{"compound": "MnP-type FeAs", "space_group": "Pnma", "method": "r²SCAN", "highest mode slope [cm-1/GPa]": 4.9, "highest mode Gruneisen parameter": 1.48, "least Gruneisen parameter of modes from 50 cm-1": 0.94, "bulk modulus [GPa]": 93, "measured": "bulk modulus = 113.5 GPa (orthorhombic MnP-type, powder, 300 K, x-ray diffraction in diamond anvil cell)"}
{"compound": "GaSb–a-Hf₀.₆Si₀.₄O₂ interface", "method": "dielectric-dependent PBE0", "remark": "a learned potential made the glass; this method failed its lab check", "computed insulator gap [eV]": 7.372}
{"compound": "Rb₃Au₃As₂", "space_group": "R3̄m", "method": "r2SCAN+rVV10", "energy above hull [meV/atom]": 0.0, "cohesive energy [eV/atom]": 3.05, "density [g/cm³]": 7.09, "formation energy with spin-orbit coupling [eV/atom]": -0.538}
{"compound": "Zr₅Zn₄Si₄", "space_group": "I4/m", "method": "r²SCAN", "formation energy [eV/atom]": -0.6}